| Compound | Space group | Case | Functional | Remark | Theoretical bandgap [eV] | measured |
|---|---|---|---|---|---|---|
| face-centered cubic lanthanum | - | +1% biaxial strain in the (001) plane | GGA-PBEsol | - | 0.0 | unstrained La (Fm-3m): band gap 0 eV (a metal, no gap) |
| bismuth oxysulfide (Bi$_{2}$O$_{2}$S) | Pnnm | - | DD-RSH-CAM with spin-orbit coupling | - | 1.3 | - |
| BeLiN | P2$_{1}$/c | - | HSE06 hybrid DFT | - | 3.2 | - |
| In$_{2}$GaP$_{3}$ | P3m1 | - | HSE06 hybrid DFT | - | 1.4 | - |
| ZnYCsSe$_{3}$ | Cmcm | - | DD-r2SCANH with spin-orbit coupling | - | 3.6 | band gap 2.41 eV (orthorhombic, single crystal, (010) face) |
| K3VO4 | P-1 | - | HSE06 hybrid DFT | - | 5.6 | - |
| antifluorite beryllium carbide | - | +1.6% uniaxial strain along [111], other dimensions held | HSE06 hybrid DFT | - | 1.9 | - |
| anti-La2O3-type magnesium nitride | - | - | r2SCANh | - | 3.0 | Mg3N2 (Ia-3): band gap 2.8 eV |
| BiAgO$_{2}$ | P4mm | - | PBE+D3(BJ) | doubtful: the gap is so narrow that the bands may be crossed or inverted | 0.1 | - |
| ScCu$_{2}$CsBr$_{6}$ | P1 | - | r2SCAN+rVV10 | - | 2.3 | - |
| YLuS$_{3}$ | Pnma | - | HSE06 hybrid DFT | - | 3.1 | - |
| FeCl2F | C2/c | - | r2SCAN+U | - | 1.9 | - |